Computed values

hexagonal trisodium antimonide, Pb_Na defect (11-fold site), sublattice concentration 1/18 by RPBE (remark: doubtful: it includes the strain energy of another functional's geometry) -> energy of substitution 1.02 eV
Au₄Ho₃ (R-3) by PBE -> volume 22.3 Å3/atom
B₄TiV (P6/mmm) by PET-OMAD, Reuss's bound at 300 K (on a structure that the potential relaxed and DFT didn't) -> MLIP-predicted bulk modulus (Reuss average) at 300 K 231 GPa
lithium metavanadate (R3c) by r2SCAN+rVV10 -> ρ_calc 3.78 g/cm3, E_coh per atom 5.57 eV per atom; vs lab value: LiVO3 (C2/c): density 3.005 g/cm³ (single crystal, Archimedes)
geikielite (magnesium titanium trioxide) (R-3) by PBEsol (remark: doubtful) -> average electron effective mass 3.60 m_0
BiMoF6 (Fm-3m) by r²SCAN -> computed energy gap 2.48 eV
rock salt baria, at 1.5 GPa by PET-OMAD-S (machine-learned potential) (remark: without LO-TO splitting) -> ω_max(Γ) 97 1/cm; vs lab value: BaO (Fm-3m) at ambient pressure: highest zone-centre phonon 146 cm⁻¹ (infrared TO mode)
sodium lutetium tetrafluoride (Cmc2₁) by r²SCAN -> magnetization M 0.00 μB per atom
CaF₆Po (P1) by r²SCAN -> magnetization M 0.00 μB per atom
fluorite-type cobalt disilicide (Fm-3m), under uniaxial strain of -3% in the [001] direction by PBEsol -> volume 12.4 Å3/atom; vs lab value: unstrained CoSi2 (Fm-3m): volume 12.87 Å³/atom (diffraction)
InBF4 (P-43m) by r2SCAN+rVV10 -> magnetization M 0.00 μB per atom
ordered InTe₀.₅S₀.₅ (Ama2) by PET-OMat-S (machine-learned potential) -> volume 30.5 Å3/atom